Computed values

compound  space group  case  method  remark  result  experiment
MgLaPdSi2  I-4m2  -  PBEsol  -  bulk modulus 103 GPa  -
CaSiN2  P2_1/c  -  r2SCAN  -  volume 13 Å³/atom  CaSiN2 (Pbca): volume 12.11 Å³/atom (150 K, diffraction)
amorphous Y0.44Si0.36Al0.14Ti0.06OxNy (N/(N+O) = 0.16)  -  -  HSE06  a learned potential made the glass  calculated gap with tail states 4.133 eV  -
TlZnRuF6  Imma  -  r2SCAN  -  distance to the next valence band of its spin 0.20 eV  -
PtPd3Ni2Si3  Amm2  -  r2SCAN  -  density of states within about 0.2 eV of the Fermi level 0.229 states/eV per atom  -
Li2Cd2SbP  R3m  -  r2SCAN shifted to the HSE06 gap  -  refractive index at long wavelengths 3.34; electronic permittivity 11.2; refractive index at 589 nm 3.78; birefringence at long wavelengths 0.043; birefringence at 589 nm 0.191; onset of direct absorption at 1 per μm 0.50 eV  -
Ag2HgGeSe2S2  C2  substitutional Si on the Se site  r2SCAN+rVV10, against HSE06's band edges  -  defect's donor level, below the conduction-band bottom 0.66 eV; defect's acceptor level, above the valence-band top 1.05 eV; defect's deepest level, from the nearer band edge 0.43 eV; peak of the defect's emission 0.46 eV; defect's classical barrier to capture 0.11 eV  -
CoCr2Te4  C2/m  -  r2SCAN  -  states at the Fermi level 0.31 per eV per atom  -
Al5N2As2Sb  R3m  lattice fixed to that of Ga5N2As2Sb  optB86b-vdW  doubtful  density of states within about 0.2 eV of the Fermi level 0.075 states/eV per atom  -
Na2Cr2O7 (001) surface  P-1  terminated by Na over NaO, from the bulk band edges  r2SCAN  -  surface electron affinity 3.8 eV  -
Zr2PtGa8  P4/mmm  -  r2SCAN  -  states at Fermi level with spin-orbit coupling 0.31 per eV per atom  -
NaErO2  C2/c  Er interstitial, under the most favorable growth conditions for the defect  r2SCAN with HSE06 band edges  further charges may be stable  formation energy with Fermi level in mid gap 0.33 eV  -
YP5O14 (11-1) surface  C2/c  terminated by O over half a plane of O, 2 O and PO, from the bulk band edges  HSE06  -  surface electron affinity 2.9 eV  -
MgZnSnO4  Imma  -  LDA  doubtful: it includes the strain energy of another functional's geometry  formation energy -2.3 eV/atom  -
Fe6Ge2N  P4/mmm  -  r2SCAN  -  absorption of a small sphere in water (400 to 700 nm) 14 μm²/μm³; absorption of a small sphere in water (700 to 1350 nm) 4.1 μm²/μm³  -
C6H6Cl2FeN2S2 (100) surface  C2/c  terminated by H over C  r2SCAN+rVV10  -  tensile surface stress averaged over directions 0.1 N/m  -
Na3Sr2Cl7  Cm  no spin  r2SCAN+rVV10  -  calculated least direct gap 5.86 eV  -
Ni4AlSi  Pmc2_1  -  r2SCAN  -  states at the Fermi level per eV per atom of its element (Ni 3d) 0.38; states at the Fermi level per eV per atom of its element (Al 3p) 0.18; states at the Fermi level per eV per atom of its element (Si 3p) 0.18  -
Pb3Bi(PO4)3  Cc  -  RPBE  -  calculated band gap 3.6 eV  -
Ba2InPbP  P2_1/m  -  r2SCAN+rVV10  -  formation energy -0.9 eV/atom  -
Mg3InSc4Ni2  Amm2  -  HSE12s  -  density of states within about 0.4 eV of the Fermi level 0.400 states/eV per atom  -
Cs5SiP3  Pnma  -  r2SCAN+rVV10  -  distance to the next valence band 0.00 eV  -
AgHg2ScSe3S  Cm  -  PET-OMat-S+D3(BJ) (machine-learned potential)  -  shear modulus (Hill average) 8.34 GPa; Young's modulus (Hill average) 23.64 GPa; Poisson's ratio (Hill average) 0.416; longitudinal speed of sound in a polycrystal 3.044 km/s; transverse speed of sound in a polycrystal 1.153 km/s; elastic Debye temperature 129.5 K  -
orange HgI2  P42/nmc  -  r2SCAN+rVV10  -  volume 40 Å³/atom  volume 39.67 Å³/atom (200 K, diffraction)
NaZnP  P4/nmm  substitutional Fe on the Zn site  r2SCAN with HSE06 band edges  -  emission width at 300 K (hole capture at charge -1) 0.32 eV  -
PSF3  Pmn2_1  -  PET-MAD-S 1.6+D3(BJ) (machine-learned potential)  -  lowest optical phonon at the zone centre (negative if imaginary) 42.89 cm⁻¹  -
ZrTi4  I4/m  (101) surface, 10.5 Å film  r2SCAN  -  work function 3.6 eV  -
MgRh  C2/m  -  r2SCAN  -  nearest neighbours (Rh–Rh) 2.65 Å; nearest neighbours (Mg–Rh) 2.67 Å  -
NdB3O6  C2/c  interstitial H, in the growth that favours it most  r2SCAN with HSE06 band edges  -  formation energy with Fermi level in mid gap 1.77 eV  -
SeS  P1  -1.5% biaxial strain in the (010) plane  rVV10  doubtful: it relaxed to a cell whose proportions differ from the given one's by over 8%  energy relative to the unstrained cell 2.022 meV/atom; mean in-plane stress, positive in tension -0.852 GPa  -
Ag4HfTe4  I-42m  n-type conduction  HSE06 + SOC  -  highest power factor over relaxation time (300 K) 13 ×10¹⁰ W/(m K² s); highest power factor over relaxation time (600 K) 22 ×10¹⁰ W/(m K² s); highest power factor over relaxation time (900 K) 30 ×10¹⁰ W/(m K² s)  -
BaPbTi2S6  P4/mmm  1/1 superlattice  TM  -  calculated band gap 0.0 eV  -